Formula & Space group & Case & Method & Remark & Volume [Å³ per atom] & experiment \\
\hline
InGaAlP$_3$ & P3m1 & (0001)-plane biaxial strain: +1% & PBEsol & - & 22.2 & - \\
Au$_3$Sn & Fm$\bar{3}$m & - & MACE-MPA-0 (machine-learned potential) & - & 19.8 & - \\
LiCrO$_2$ & C2/m & - & MACE-MPA-0 (machine-learned potential) & doubtful & 9.3 & LiCrO2 (R-3m): volume 8.76 Å³/atom (diffraction) \\
WFe$_4$Al$_3$ & P4/mmm & - & r2SCAN & - & 12.8 & - \\
CrPd$_9$Al$_2$ & P4/mmm & - & r2SCAN & - & 14.6 & - \\
ordered NbMo$_{0.5}$W$_{0.5}$Se$_4$ & Pm & (001)-plane biaxial strain: +2% & r2SCAN+D3(BJ) & - & 21.8 & - \\
ScPdAuAl & F$\bar{4}$3m & - & r2SCAN & - & 16.7 & - \\
CaCu$_2$GaAl & I$\bar{4}$m2 & - & r2SCAN+SOC & - & 17.5 & - \\
LiBaSrCuO$_4$ & Pmmm & - & optB88-vdW & - & 14.5 & - \\
In$_6$TaVO$_8$ & Pmm2 & (001)-plane biaxial strain: +0.8% & HSE06 & - & 20.0 & - \\
InGa$_2$ & I4/mmm & - & MACE-MPA-0 (machine-learned potential) & doubtful: it relaxed to a cell whose proportions differ from the given one's by over 8% & 21.8 & - \\
tetragonal rutile VO$_2$ & - & - & PBEsol & - & 9.6 & volume 9.77 Å³/atom (diffraction) \\
Y$_3$Ru$_2$Sn & P4/mmm & - & r2SCAN & - & 21.8 & - \\
ordered NbFeRuAl$_{0.75}$Ga$_{0.25}$ & P$\bar{4}$3m & - & PBEsol & - & 13.6 & - \\
GaVO4 & Cc & - & r2SCAN & - & 16.0 & - \\
Ta$_5$Mn$_4$Ir & P4/mmm & [110] axis strained uniaxially by +2.4% & PET-OMat-S (machine-learned potential) & - & 14.9 & - \\
ordered Cd$_{0.2}$Hg$_{0.8}$S$_{0.2}$Te$_{0.8}$ & Imm2 & - & PBEsol+D3(BJ) & - & 32.2 & - \\
YScAlIn3Te6 & C2 & - & r2SCAN & - & 31.5 & - \\
IrIn$_5$ & I4/mcm & - & r2SCAN+rVV10 & - & 22.2 & - \\
Cu$_2$HfTeSe$_2$ & C2/m & - & r2SCAN & - & 23.1 & - \\
Ti$_4$AuAl$_3$ & P4/mmm & - & r2SCAN+SOC & - & 16.2 & - \\
NbPd$_5$Ag$_2$ & Fmmm & - & r2SCAN & - & 15.7 & - \\
ordered In$_{2.5}$Ga$_{0.5}$N$_2$Sb & Pmm2 & - & LDA & - & 19.4 & - \\
Co2InAlO6 & P-1 & - & r2SCAN+U & - & 10.9 & - \\